Calculated properties

According to r2SCAN+rVV10, amorphous Ge13Sb46Se41 (remark: a learned potential made the glass; this method failed its lab check; its conductivities tend to be low) has an AF thermal conductivity at 100 K of 0.140 W/(m K), an AF thermal conductivity at 150 K of 0.147 W/(m K), an AF thermal conductivity at 200 K of 0.150 W/(m K), an AF thermal conductivity at 250 K of 0.151 W/(m K), an AF thermal conductivity at 400 K of 0.152 W/(m K) and an AF thermal conductivity at 500 K of 0.153 W/(m K).
According to DFT (r2SCAN), Ga6NiSr [P4/mmm] has a ΔHf of -0.42 eV per atom.
According to DFT (r2SCAN), Pd4CuAg3 [I4/mmm] has an average volume per atom of 15.3 Å^3/atom.
According to r2SCAN+rVV10, a Bi(0001)/ε-TaN-type TaN(10−11) stack has a W_sep of 1.11 J/m², a W_adh (upper limit 2 × metal surface energy) of 0.62 J/m², an equilibrium wetting angle θeq of 0 ° and an equilibrium interfacial distance d0 of 1.95 Å.
Measurements on La2O2S (P-3m1) find a formation enthalpy of -1724 kJ/mol (powder, average of compiled experimental values). According to HSE06+D3, hexagonal La2O2S [P-3m1] has a ΔHf of -3.42 eV per atom.
According to hybrid DFT (HSE06), O20VZr9 [P1] has a Young's modulus E from the HSE06 hybrid functional of 174 GPa, an elastic shear modulus μ at the HSE06 level of 66 GPa and a bulk modulus (K) of 153 GPa.
At the r2SCAN+rVV10 level, FeInLa3 [P4mm] shows an electronic density of states near the Fermi level (within about 0.2 eV) of 0.803 states/eV per atom.
According to DFT (r2SCAN), B11 AgTi [P4/nmm] has a bulk resistivity at room temperature of 10.0 uOhm cm.